DFT results

When Ba8AsN4 (C2/m) is calculated with r2SCAN+rVV10 (remark: metallic, and in good metals electrons carry most of the heat), the bulk over shear modulus is 4.23, the longitudinal sound speed is 2.70 km/s, the transverse sound speed is 1.14 km/s, the mean sound speed is 1.29 km/s, the Debye temperature is 120 K and the minimum lattice thermal conductivity is 0.27 W/(m K).
We ran r2SCAN+U on SrMoO3 (P4/mmm) (remark: metallic, and in good metals electrons carry most of the heat) and found that its bulk over shear modulus is 2.04, its longitudinal sound speed is 7.12 km/s, its transverse sound speed is 3.88 km/s, its mean sound speed is 4.33 km/s, its Debye temperature is 550 K and its minimum lattice thermal conductivity is 1.5 W/(m K). In experiments on SrMoO3 (Pm-3m), the Debye temperature is 510 K (polycrystal, 89% dense, from elastic constants, ultrasonic pulse-echo sound speeds).